DFT-r2SCAN run on PbTcO4 (P21/c) finished: plasma frequency = 0.71 eV, rms Fermi velocity = 1.50 ×10⁵ m/s, resistivity times mean free path = 164 ×10⁻¹⁶ Ω m², lowest plasma frequency = 0.60 eV, highest plasma frequency = 0.86 eV, resistivity times mean free path along best axis = 128 ×10⁻¹⁶ Ω m²
AM05 run on Ti4RhAu3 (I4/mmm) (remark: doubtful: it includes the strain energy of another functional's geometry) finished: energy of formation = -0.46 eV per atom
DFT-r2SCAN run on CaAgAuGa2 (#44) finished: colour CIELAB (L*) = 85, colour CIELAB (a*) = -4, colour CIELAB (b*) = 4, colour CIELAB (C*) = 6
r2SCAN+rVV10 with HSE06 band edges run on stibnite-type BiSbSe3, vacancy on the selenium sublattice, site 4c at 0.21 0.25 0.3, in the growth that favours it most (remark: further charges may be stable) finished: formation energy with Fermi level at valence band top (charge +2) = -0.89 eV, formation energy with Fermi level at valence band top (charge 0) = 1.19 eV
r2SCAN+rVV10 run on a-C0.74Si0.21O0.05 (density 2.831 g/cm³) (remark: a learned potential made the glass) finished: Young's modulus = 297.538 GPa, mean coordination = 3.467, mean bond length = 1.654 Å, formation energy = 0.304 eV/atom, pressure = 8.404 GPa
DFT-r2SCAN run on La8InBi5 (I-4) finished: largest atomic moment = 0.23 μB, magnetisation = 0.09 T, size of the spin polarisation at Fermi level = 63 %, lead of parallel spins over the best other order = 8 meV per magnetic atom
DFT-PBEsol run on La4AgAl (#123), (110) surface, 8.2 Å film finished: surface energy = 0.87 J/m²
HISS run on Ti2SnS2Se4 (P3m1), on the lattice of Hf2SnS2Se4 finished: calculated smallest direct gap = 1.247 eV
DFT-r2SCAN run on HfNbSnC (#186) finished: interband ε2 (0.5 eV) = 31, interband ε2 (0.75 eV) = 36, interband ε2 (1 eV) = 42, interband ε2 (1.25 eV) = 23, interband ε2 (1.5 eV) = 16, interband ε2 (2 eV) = 16
optB88-vdW run on orthorhombic LaFeO3 (Pnma) finished: volume = 11.6 Å³ per atom [expt.: volume = 12.10 Å³/atom (50 K, diffraction)]
DFT-r2SCAN run on ScAgInSn (#47) finished: elastic constant (C44) = 47.6 GPa, elastic constant (C55) = 32.8 GPa, elastic constant (C66) = 41.9 GPa
DFT-r2SCAN run on CoRu3 (#194) finished: states at the Fermi level per eV per atom of its element (Co 3d) = 0.95, states at the Fermi level per eV per atom of its element (Ru 4d) = 0.93